DFT results

[r2SCAN] AuSbO4 (C2/c): D_calc = 8.06 g/cc, atomization energy per atom = 3.74 eV atom⁻¹
[HSE06] triclinic Sr2NiIrO6 (P1): calculated VBM–CBM gap = 1.97 eV
[LAK] tetragonal Mo3B2 (P4/mbm): average DOS within approximately ±0.4 eV of the Fermi level = 0.471 states/eV per atom
[r2SCAN+U shifted to the HSE06 gap] cubic KSrFeAmO6 (F-43m): direct-transition absorption coefficient α(589 nm) = 1.8 per μm, maximum theoretical PV efficiency for a 0.5-micrometer-thick absorber (direct absorption only) = 21.4 %
[HSE06] monoclinic Cr2PaNpO8 (C2): max abs(m) in Cr atomic spheres = 2.43 μB, max abs(m) in Np atomic spheres = 1.81 μB, max abs(m) in O atomic spheres = 0.10 μB
[revPBE] triclinic AgBiP2S6 (P-1) (remark: it relaxed far from the starting structure): calculated VBM–CBM gap = 1.42 eV; vs experiment: band gap = 1.7 eV (powder, 295 K, diffuse reflectance)
[r2SCAN] orthorhombic La3Rh3Ga2 (Cmcm): La 5d electron count per atom (filled states) = 2.1, barycentre of the filled part of the La 5d band referenced to the Fermi energy = -2.28 eV, La 4f electron count per atom (filled states) = 0.2, barycentre of the filled part of the La 4f band referenced to the Fermi energy = -1.86 eV, Rh 4d electron count per atom (filled states) = 8.4, barycentre of the filled part of the Rh 4d band referenced to the Fermi energy = -2.41 eV
[HSE06] monoclinic Y2MoO6, XPS O 1s signal: core-electron binding energy (CEBE) measured from the VB top = 527.12 eV